First-principles data

According to r2SCAN meta-GGA, a (210)-oriented surface of MgCd$_{3}$S$_{4}$ (space group #215) has a surface energy per unit area of 0.64 J m-2.
At the r2SCAN with spin–orbit coupling level, pure-silica ZSM-23 (SiO$_{2}$) (space group #59) shows a valence-band spin-splitting energy of 0.00 meV, a coefficient α of the SOC-induced valence-band spin splitting of 0.00 eV Å, a spin splitting Δ$_{CB}$ of 0.00 meV and a linear spin-splitting coefficient of the conduction band of 0.00 eV Å.
According to HSE06 hybrid DFT, a (010) film of Au2Ag6Sb (about 13 Å thick (on the ordered crystal's own axes), with Cd for the outermost Ag) has a near-Fermi-level density of states (DOS, window half-width ≈ 0.2 eV) of 0.295 states/eV per atom.
At the r2SCAN with HSE06 band edges level, S on F's site in Mg5(BO3)3F (space group Pnma) (in the growth that favours it most) (remark: further charges may be stable) shows a defect formation energy at mid-gap of 3.13 eV.
At the HSE06 hybrid DFT level, Cd$_{2}$MoO$_{4}$(SeO$_{3}$) (space group #4) shows a magnetic moment of 0.00 μ_B/atom.
At the DFT-LDA level, Li$_{2}$CdI$_{4}$ (space group #111) ((001) biaxial strain, ε = -1.2%) (remark: without LO-TO splitting) shows a maximum zone-center phonon frequency (no LO-TO splitting) of 336 cm^-1.
At the r2SCAN meta-GGA level, La$_{4}$CoNi (space group #11) shows a modulus of elasticity in shear of 12.3 GPa, an E of 33.5 GPa, a Poisson coefficient of 0.36, a ρ of 6.39 g cm⁻³, an inverse volume compressibility of 39.6 GPa and a universal elastic anisotropy (A$_{U}$) of 3.8.
At the OFR2 level, Mo$_{3}$Ni (space group #223) shows an average volume per atom of 14.2 A^3/atom.
According to r2SCAN+U, NaYCoWO$_{6}$ (space group #4) has a hole effective mass m$_{h}$* at 9° from [001] of 2.3 mₑ, a hole eff. mass (b direction) of 6.4 mₑ and a hole effective mass at 9° from the a* axis of 8.6 mₑ.
At the r2SCAN meta-GGA level, Ge$_{2}$S$_{3}$ (space group #14) shows an average volume per atom of 25.8 A^3/atom.
According to r2SCAN meta-GGA, YPtGe (space group #62) has a √⟨u²⟩ per Cartesian component for Y at 0 K of 0.039 Å, a √⟨u²⟩ per Cartesian component for Pt at 0 K of 0.032 Å and a √⟨u²⟩ per Cartesian component for Ge at 0 K of 0.040 Å.
According to DFT-LDA, KOsF$_{6}$ (potassium hexafluoroosmate(V)) (space group #148) has a max. atomic spin moment m$_{s}$ of 2.116 μ_B.
According to r2SCAN meta-GGA, V2Mo2C3 (space group C2/m) (remark: metallic, and in good metals electrons carry most of the heat) has a B/G of 1.53, a longitudinal acoustic velocity of 8.01 km s⁻¹, a shear wave velocity of 4.73 km s⁻¹, a mean acoustic wave velocity of 5.24 km s⁻¹, a Debye temperature θ$_{D}$ of 711 K and a κ$_{L}$,min of 2.0 W/(m K).
According to r2SCAN+rVV10 with HSE06 band edges, Fm-3m LaH2(110) on I-42d ZnGeAs2(110) (remark: this method failed a lab check: a barrier's change between two metals on one substrate) has a barrier height Φ$_{Bn}$ of 0.304 eV and a barrier height Φ$_{Bp}$ of 0.717 eV.
According to r2SCAN meta-GGA, AuSbO$_{3}$ (space group #12) has a mean onsite force constant of the gold atoms of 169 N/m, a mean onsite force constant of the antimony atoms of 555 N/m and a mean onsite force constant of the oxygen atoms of 245 N/m.
At the HSEsol level, $\mathrm{V_{Si}}^{0}$ in Pd$_{5}$Si (space group #63) (36-atom simulation cell) shows a near-Fermi-level density of states (DOS, window half-width ≈ 0.4 eV) of 0.491 states/eV per atom.
According to r2SCAN with spin–orbit coupling, electron transport in SrMg$_{5}$Sb$_{4}$ (space group #164) (remark: The undoped crystal's own electrons and holes change the coefficient by 10 μV/K or more up to 10¹⁹ per cm³ at 900 K, and the second set's often at heavier doping and lower temperature too. Those values hang on the gap, and on giving electrons and holes the same relaxation time. r2SCAN usually makes a gap too narrow. HSE06 gives these bands a gap of 0.71 eV) has a Seebeck coefficient at room temperature and a carrier concentration of 1e+18 cm⁻³ of -516 μV/K, a Seebeck coefficient at room temperature and a carrier concentration of 1e+19 cm⁻³ of -319 μV/K, a Seebeck coefficient at room temperature and a carrier concentration of 1e+20 cm⁻³ of -133 μV/K and a Seebeck coefficient at room temperature and a carrier concentration of 1e+21 cm⁻³ of -20 μV/K.
According to r2SCAN+U, LiAgCoCl$_{6}$ (space group #15) has a Fermi-level density of states of 0.36 per eV per atom.
According to PET-OMat-S (machine-learned potential), AcRuCoO6 (space group P312) (-2% biaxial strain in the (10-10) plane) has an average volume per atom of 13.1 A^3/atom.
At the r2SCAN meta-GGA level, V$_{2}$RhPd$_{3}$ (space group #25) shows a log-log slope of magnetic moment versus volume of 4.27 and an inverse volume compressibility of 190 GPa.
According to r2SCAN meta-GGA, ZnTe6O13 (space group R-3) has a hole effective mass m$_{h}$* in the (001) plane of 3.6 mₑ and a c-axis hole effective mass of 9.9 mₑ.
At the r2SCAN meta-GGA level, LuCoC$_{2}$ (space group #38) shows a (ρλ)_max (worst transport axis) of 32.2 ×10⁻¹⁶ Ω m².
At the r2SCAN meta-GGA level, W$_{2}$Ga$_{5}$ (space group #127) shows a F$_{vib}$ including zero-point energy at 50 K of 28 meV per atom, a F$_{vib}$ including zero-point energy at 100 K of 23 meV per atom, a F$_{vib}$ including zero-point energy at 200 K of 3 meV per atom, a F$_{vib}$ including zero-point energy at 298 K of -29 meV per atom, a F$_{vib}$ including zero-point energy at 600 K of -169 meV per atom and a F$_{vib}$ including zero-point energy at 1000 K of -415 meV per atom.
At the r2SCAN+rVV10 level, Sc$_{3}$Te$_{4}$ (space group #55) shows a total DOS at the Fermi energy calculated with SOC of 0.35 per eV per atom.
At the r2SCAN+rVV10 level, FeTa2Se5 (space group Cmcm) (remark: metallic, and in good metals electrons carry most of the heat) shows a B/G of 1.75, a longitudinal acoustic velocity of 2.90 km s⁻¹, a shear wave velocity of 1.65 km s⁻¹, a mean acoustic wave velocity of 1.84 km s⁻¹, a Debye temperature θ$_{D}$ of 194 K and a κ$_{L}$,min of 0.44 W/(m K).
At the HSE06 with spin–orbit coupling level, electron transport in AlSiS (space group #166) shows a Seebeck coefficient at 900 K and a carrier concentration of 1e+18 cm⁻³ of -679 μV/K, a Seebeck coefficient at 900 K and a carrier concentration of 1e+19 cm⁻³ of -481 μV/K, a Seebeck coefficient at 900 K and a carrier concentration of 1e+20 cm⁻³ of -285 μV/K and a Seebeck coefficient at 900 K and a carrier concentration of 1e+21 cm⁻³ of -113 μV/K.
At the r2SCAN+rVV10 level, Tl$_{3}$LuInAlCl$_{18}$ (space group #18) shows a ρ of 3.89 g cm⁻³, a formation energy with respect to competing phases of 30 meV per atom and a cohesive energy of 3.16 eV/atom.
According to r2SCAN+U, MgVP$_{2}$O$_{7}$ (space group #5) has a bulk modulus B of 131 GPa.
At the GFN1-xTB (tight binding) level, zinc-blende aluminum arsenide (space group #216) ((111) biaxial strain, ε = +2%) shows an average volume per atom of 22.3 A^3/atom. In the lab, unstrained AlAs (F-43m) shows a volume of 22.67 Å³/atom (diffraction).
At the r2SCAN meta-GGA level, CuAg$_{8}$Ga$_{2}$ (space group #12) shows a lightness (L*) of 89, a redness (a*) of 1, a CIELAB b* (+ yellow, − blue) of 4 and a chroma in the CIE L*a*b* colour space of 4.
According to r2SCAN meta-GGA, SmCoGa2 (space group Cmmm) has a net non-4f magnetic moment of 0.00 μB per formula unit.
According to r2SCAN meta-GGA, PtRh$_{5}$Te$_{8}$ (space group #216) has an imaginary part of the dielectric constant due to interband transitions at 0.5 eV of 67, an imaginary part of the dielectric constant due to interband transitions at 0.75 eV of 35, an imaginary part of the dielectric constant due to interband transitions at 1 eV of 19, an imaginary part of the dielectric constant due to interband transitions at 1.25 eV of 22, an imaginary part of the dielectric constant due to interband transitions at 1.5 eV of 18 and an imaginary part of the dielectric constant due to interband transitions at 2 eV of 20.